Formula & Symmetry & Case & Functional & Remark & Result & experiment \\
\hline
(001) Zr$_3$SiO$_8$ surface & I$\bar{4}$2m, no. 121 & - & DFT (r2SCAN) & - & specific surface energy 1.39 J/m2 & - \\
Y(CN$_2$)F & P2$_1$/m, no. 11 & Zr substituting for Y (ZrY) & hybrid DFT (HSE06) & - & transition level ε(+1/0) measured from the VBM 3.24 eV; transition level ε(+1/0) measured down from the CBM 1.31 eV & - \\
MgHfO$_3$ (magnesium hafnate) & P4mm, no. 99 & - & vdW-DF2 & doubtful: it relaxed to a cell whose proportions differ from the given one's by over 8% & average volume per atom 14.8 A^3/atom & - \\
Sc$_6$Pd$_2$Si & P$\bar{6}$2m, no. 189 & - & DFT (r2SCAN) & - & resistivity–mean free path product along the worst axis 64.2 ×10⁻¹⁶ Ω m² & - \\
Sc$_3$PdN & Cmcm, no. 63 & - & DFT (r2SCAN) & - & site-resolved magnetic moment (Pd) 0.03 μB & - \\
CuAl$_3$As$_2$Se$_2$ & P$\bar{4}$m2, no. 115 & - & hybrid DFT (HSE06) & - & E$_{form}$ -0.70 eV per atom & - \\
Ga$_3$B$_4$N$_4$P$_3$ & R3m, no. 160 & 1.5 GPa & r²SCAN+rVV10 & - & density of states within about 0.4 eV of the Fermi energy 0.089 states/eV per atom & - \\
BaAlSn & P-6m2 & - & SCAN & - & average volume per atom 32.4 A^3/atom & - \\
Ti4MoMn5 & P4/mmm & - & DFT (r2SCAN) & - & d ln M/d ln V 5.08; bulk modulus of elasticity 149 GPa & - \\
Ti$_3$Zn$_2$Si & P4/mmm, no. 123 & - & HSEsol & - & frequency of the lowest Γ-point optical mode (negative values denote imaginary frequencies) 112.7 cm^-1 & - \\
ordered Sc$_{3.5}$Ga$_{1.5}$N & Cmmm, no. 65 & - & DFT (r2SCAN) & - & resistivity–mean free path product along the worst axis 40.6 ×10⁻¹⁶ Ω m² & - \\
CrAs$_2$ (chromium diarsenide) & Pnn2, no. 34 & neutral interstitial Cu atom (Cu$_{i}$), 36-atom supercell, As-rich conditions & DFT (LDA) & doubtful: it includes the strain energy of another functional's geometry & E$_{form}$ 1.16 eV & - \\
MnFe$_3$ & Pmma, no. 51 & - & DFT (r2SCAN) & - & E$_{form}$ 0.16 eV per atom & - \\
Cs2SnSb2 & Ibam & - & DFT (r2SCAN) & - & calculated bandgap energy 0.87 eV & - \\
Ba$_2$Sr$_2$P$_2$O & I4/mmm, no. 139 & negative charge carriers (e⁻) & r²SCAN + SOC & The undoped crystal's own electrons and holes change the coefficient by 10 μV/K or more up to 10¹⁸ per cm³ at 900 K, and the second set's often at heavier doping and lower temperature too. Those values hang on the gap, and on giving electrons and holes the same relaxation time. r2SCAN usually makes a gap too narrow. HSE06 gives these bands a gap of 1.19 eV & largest ratio of power factor to scattering time at 300 K 2.8 ×10¹⁰ W/(m K² s); largest ratio of power factor to scattering time at 600 K 7.4 ×10¹⁰ W/(m K² s); largest ratio of power factor to scattering time at 900 K 13 ×10¹⁰ W/(m K² s) & - \\
Sb$_2$AsS$_2$ & C2/m, no. 12 & biaxial ε$_∥$ = +3%, (100) plane & r²SCAN+D3(BJ) & - & average volume per atom 25.4 A^3/atom & unstrained Sb2AsS2 (C2/m): volume = 24.04 Å³/atom (diffraction) \\